At the r2SCAN meta-GGA level, Co (Cmcm) (no spin) shows a lattice parameter a of 2.404 Å, a lattice constant b of 8.915 Å, a lattice parameter c of 7.490 Å, a volumetric mass density of 9.755 g cm⁻³ and a mean nearest-neighbour distance of 2.327 Å. In the lab, Co (α) shows a density of 8.9 g/cm³ (293 K). At the HSE06+D3 level, TeSe (P1, #1) (+0.5% uniaxial strain along [100]) shows a lattice parameter a of 4.458 Å, a lattice constant b of 4.518 Å, a lattice parameter c of 10.69 Å, a volumetric mass density of 5.429 g cm⁻³, a mean nearest-neighbour distance of 2.507 Å and a minimum first-shell distance around Se of 2.376 Å. At the GGA-PBEsol level, NaLiWO$_4$ (I-4, #82) shows a lattice parameter a of 5.249 Å, a lattice parameter c of 8.271 Å, a volumetric mass density of 4.047 g cm⁻³ and a mean nearest-neighbour distance of 1.898 Å. At the r2SCAN meta-GGA level, MgAgZn$_2$ (I-4m2, #119) shows a lattice parameter a of 4.170 Å, a lattice parameter c of 7.384 Å, a volumetric mass density of 6.802 g cm⁻³, a mean nearest-neighbour distance of 2.785 Å and a smallest interatomic separation of 2.785 Å. At the r2SCAN meta-GGA level, GeS2 (I-42d) (+2.4% uniaxial strain along [110]) shows a lattice parameter a of 5.738 Å, a lattice parameter c of 8.897 Å, a volumetric mass density of 3.101 g cm⁻³, a mean nearest-neighbour distance of 2.227 Å, a minimum first-shell distance around Ge of 2.227 Å and a maximum first-shell Ge–neighbour separation r$_{max}$ of 2.228 Å. In experiments on unstrained GeS2 (II, I-42d), a = 5.48, c = 9.14 Å. In experiments on unstrained GeS2 (orthorhombic, Fdd2), the density is 2.94 g/cm³ (single crystal). According to r2SCAN meta-GGA, Ga$_4$Al$_4$N$_5$As$_3$ (Cm, #8) has a lattice parameter a of 11.40 Å, a lattice constant b of 6.898 Å and a lattice parameter c of 8.256 Å. According to r2SCAN meta-GGA, Rb$_2$NaAgTiSe$_4$ (C222, #21) has a lattice parameter a of 6.832 Å, a lattice constant b of 13.72 Å, a lattice parameter c of 6.075 Å, a volumetric mass density of 3.880 g cm⁻³ and a mean nearest-neighbour distance of 2.751 Å. According to GGA-PBEsol, Te substituting for Zn in wurtzite ZnO (P63mc) (5.56% Te) has a lattice parameter a of 3.254 Å, a lattice parameter c of 5.308 Å, a doped-site bond distance d$_{avg}$, averaged over the 4 nearest neighbours of 2.338 Å and a per-atom volume change ΔV/V$_0$ of 3.363 %. According to r²SCAN+D3(BJ), C$_4$H$_9$PO$_4$S (Pc, #7) (+1% uniaxial strain along [001]) has a lattice parameter a of 7.101 Å, a lattice constant b of 5.069 Å, a lattice parameter c of 13.18 Å, a volumetric mass density of 1.507 g cm⁻³, a mean nearest-neighbour distance of 1.246 Å and a minimum first-shell distance around S of 1.798 Å. According to r2SCAN meta-GGA, a Hg substitutional on Zn (next to 4 Ta and 8 Zn) in TaCuZn$_2$ (P4mm, #99) (1 in 16) has a lattice parameter a of 2.829 Å, a lattice parameter c of 7.212 Å, a doped-site bond distance d$_{avg}$, averaged over the 12 nearest neighbours of 2.835 Å and a per-atom volume change ΔV/V$_0$ of 1.657 %. According to r2SCAN meta-GGA, ScInGaAlAs$_4$ (Pm, #6) (at 2 GPa) has a lattice parameter a of 7.228 Å, a lattice constant b of 4.094 Å, a lattice parameter c of 7.231 Å, a volumetric mass density of 4.644 g cm⁻³, a mean nearest-neighbour distance of 2.488 Å and a minimum first-shell distance around Ga of 2.445 Å. At the r2SCAN meta-GGA level, PtRu (R-3m) shows a lattice parameter a of 2.736 Å, a lattice parameter c of 13.35 Å, a volumetric mass density of 17.05 g cm⁻³ and a mean nearest-neighbour distance of 2.729 Å. According to r2SCAN meta-GGA, Cs2UO4 (I4/mmm) has a lattice parameter a of 4.403 Å, a lattice parameter c of 14.97 Å, a volumetric mass density of 6.496 g cm⁻³ and a mean nearest-neighbour distance of 2.350 Å. In the lab, it shows a = 4.4, c = 14.831 Å (ceramic, 298 K, hot-pressed sample, powder XRD) and a density of 6.59 g/cm³ (ceramic, 298 K, theoretical density from X-ray lattice parameters, spark plasma sintered sample, powder XRD). According to r2SCAN meta-GGA, an In substitutional on Ga in CsGaS$_3$ (P2$_1$/c, #14) (1 in 8) has a lattice parameter a of 7.667 Å, a lattice constant b of 12.65 Å, a lattice parameter c of 6.525 Å, a doped-site bond distance d$_{avg}$, averaged over the 4 nearest neighbours of 2.466 Å and a per-atom volume change ΔV/V$_0$ of 1.348 %. According to r²SCAN+rVV10, C10H14O4Pt (P-1) (-1% biaxial strain in the (001) plane) has a lattice parameter a of 5.644 Å, a lattice constant b of 6.713 Å, a lattice parameter c of 7.916 Å, a volumetric mass density of 2.537 g cm⁻³, a mean nearest-neighbour distance of 1.173 Å and a minimum first-shell distance around Pt of 1.982 Å. Experiment gives C10H14O4Pt (P-1) a = 5.724, b = 7.075, c = 7.942 Å (single crystal, 200 K, single-crystal X-ray diffraction, on the paper's own axes). According to r2SCAN meta-GGA, BaSrZnAl (R3m, #160) has a lattice parameter a of 4.516 Å, a lattice parameter c of 26.18 Å, a volumetric mass density of 3.418 g cm⁻³ and a mean nearest-neighbour distance of 3.028 Å. According to GGA-PBE, BeBr$_2$ (Ibam, #72) has a lattice parameter a of 6.500 Å, a lattice constant b of 11.895 Å and a lattice parameter c of 5.588 Å. In experiments on it, a = 5.569, b = 10.405, c = 5.543 Å (diffraction, on the paper's own axes). At the r2SCAN meta-GGA level, Mg2Cd4Hg2AsTe7 (P1) (far pair) shows a lattice parameter a of 9.126 Å, a lattice constant b of 9.133 Å, a lattice parameter c of 14.49 Å and a shortest As···As pair distance d$_{min}$ of 7.929 Å. According to GGA-PBEsol, Cs$_2$TiF$_4$Cl$_2$ (C2/m, #12) (at 1 GPa) has a lattice parameter a of 10.81 Å, a lattice constant b of 6.830 Å, a lattice parameter c of 6.828 Å, a volumetric mass density of 3.907 g cm⁻³, a mean nearest-neighbour distance of 2.278 Å and a minimum first-shell distance around Ti of 1.857 Å. At the GGA-PBEsol level, a (111)-oriented film of ordered Mg$_2$Si$_{0.25}$Sn$_{0.75}$ (about 12 Å thick) shows a lattice parameter a of 9.392 Å, a mean nearest-neighbour distance of 2.782 Å and a z$_{max}$ − z$_{min}$ of the atomic positions of 9.110 Å. At the rev-vdW-DF2 level, orthorhombic I shows a lattice parameter a of 7.331 Å, a lattice constant b of 4.514 Å, a lattice parameter c of 9.705 Å, a volumetric mass density of 5.249 g cm⁻³ and a mean nearest-neighbour distance of 2.832 Å. Measurements on it find a = 4.79 Å (oC8, on the paper's own axes) and a density of 4.92 g/cm³ (orthorhombic). At the r2SCAN meta-GGA level, HfGeSi$_2$O$_8$ (P3, #143) shows a lattice parameter a of 5.279 Å, a lattice parameter c of 9.248 Å, a volumetric mass density of 3.239 g cm⁻³ and a mean nearest-neighbour distance of 1.650 Å. At the BLYP level, α-VIr shows a lattice parameter a of 5.887 Å, a lattice constant b of 6.853 Å and a lattice parameter c of 2.857 Å. When it is measured, a = 5.791, b = 6.756, c = 2.796 Å (diffraction, on the paper's own axes). According to r2SCAN meta-GGA, InGa3As3Bi (Cm) has a lattice parameter a of 7.205 Å, a lattice constant b of 4.172 Å, a lattice parameter c of 14.21 Å, a volumetric mass density of 5.976 g cm⁻³, a mean nearest-neighbour distance of 2.538 Å and a mean Bi–neighbor distance (4 nearest neighbors) of 2.792 Å. At the r2SCAN meta-GGA level, Ag$_3$HfF$_7$ (Cm, #8) shows a lattice parameter a of 7.721 Å, a lattice parameter c of 6.261 Å, a volumetric mass density of 6.640 g cm⁻³, a mean nearest-neighbour distance of 2.137 Å and an angle β between the conventional lattice vectors a and c of 120.0 °. At the r2SCAN meta-GGA level, a Br substitutional on S (site 3 of 3) in a sheet of In$_2$S$_3$ (1 in 12) shows a lattice parameter a of 3.989 Å, a lattice constant b of 6.479 Å, a z$_{max}$ − z$_{min}$ of the atomic positions of 7.535 Å, a doped-site bond distance d$_{avg}$, averaged over the 3 nearest neighbours of 2.908 Å and a per-atom area change ΔA/A$_0$ of 2.123 %. According to r2SCAN meta-GGA, Sr substituting for Lu in scheelite-type LuVO4 (I41/a) (1 in 4) has a lattice parameter a of 5.025 Å, a lattice parameter c of 11.25 Å, a doped-site bond distance d$_{avg}$, averaged over the 8 nearest neighbours of 2.497 Å and a per-atom volume change ΔV/V$_0$ of 4.680 %. According to r2SCAN meta-GGA, ReNiSn (P-43m, #215) (at 10 GPa) has a lattice parameter a of 5.757 Å, a volumetric mass density of 12.66 g cm⁻³, a mean nearest-neighbour distance of 2.486 Å, a minimum first-shell distance around Ni of 2.473 Å, a maximum first-shell Ni–neighbour separation r$_{max}$ of 2.513 Å and a relative volume change of -5.303 %. At the GGA-PBEsol level, hexagonal Mn$_5$Si$_3$ shows a lattice parameter a of 6.681 Å and a lattice parameter c of 4.567 Å. Measurements on it find a = 6.91, c = 4.814 Å (Mn5Si3 type). According to HSE06 hybrid DFT, PbTi2O5 (Pmmn) has a lattice parameter a of 3.706 Å, a lattice constant b of 11.57 Å and a lattice parameter c of 5.297 Å. According to r²SCAN+D4, CrB (Cmcm) has a lattice parameter a of 2.895 Å, a lattice constant b of 7.786 Å and a lattice parameter c of 2.903 Å. As measured, it has a = 2.969, b = 7.858, c = 2.932 Å (diffraction, on the paper's own axes). According to HSE06 hybrid DFT, BaSeP$_2$O$_8$ (C2/m, #12) has a lattice parameter a of 8.168 Å, a lattice constant b of 5.227 Å, a lattice parameter c of 7.895 Å, a volumetric mass density of 4.016 g cm⁻³, a mean nearest-neighbour distance of 1.668 Å and an angle β between the conventional lattice vectors a and c of 94.67 °.